Tl₅S₂I (I4/mcm)
functional: r2SCAN with spin-orbit coupling
energy gap from the r2SCAN meta-GGA with spin-orbit interaction: 0.82 eV

BiI2Cl (Immm)
functional: r2SCAN with spin-orbit coupling
energy gap from the r2SCAN meta-GGA with spin-orbit interaction: 1.30 eV

HfS2 (Fd-3m)
functional: r2SCAN with spin-orbit coupling
energy gap from the r2SCAN meta-GGA with spin-orbit interaction: 0.90 eV
observed: HfS2 (P-3m1): band gap = 2.06 eV (20 K, transmittance and thermoreflectance)

Pt3Sn2Se6 (P3m1)
functional: r2SCAN with spin-orbit coupling
energy gap from the r2SCAN meta-GGA with spin-orbit interaction: 0.53 eV

Pt4SeS3 (P-4m2)
functional: r2SCAN with spin-orbit coupling
energy gap from the r2SCAN meta-GGA with spin-orbit interaction: 0.53 eV

LiCdI₃ (P-3m1)
functional: r2SCAN with spin-orbit coupling
energy gap from the r2SCAN meta-GGA with spin-orbit interaction: 1.48 eV

Tl3NbS4 (I-43m)
functional: r2SCAN with spin-orbit coupling
energy gap from the r2SCAN meta-GGA with spin-orbit interaction: 2.20 eV
observed: band gap = 2.58 eV

NbOF3 (Fmmm)
functional: r2SCAN with spin-orbit coupling
energy gap from the r2SCAN meta-GGA with spin-orbit interaction: 3.67 eV

antimony telluroiodide (P3m1)
functional: r2SCAN with spin-orbit coupling
energy gap from the r2SCAN meta-GGA with spin-orbit interaction: 0.58 eV
observed: SbTeI (phase not stated): optical gap = 1.25 eV (along c, light polarised E parallel to c)

HfNI (Pmmn)
functional: r2SCAN with spin-orbit coupling
energy gap from the r2SCAN meta-GGA with spin-orbit interaction: 1.98 eV

LuAlF₆ (R-3)
functional: r2SCAN with spin-orbit coupling
energy gap from the r2SCAN meta-GGA with spin-orbit interaction: 7.01 eV

Sr5Sn3TeBr14 (Imm2)
functional: r2SCAN with spin-orbit coupling
energy gap from the r2SCAN meta-GGA with spin-orbit interaction: 1.99 eV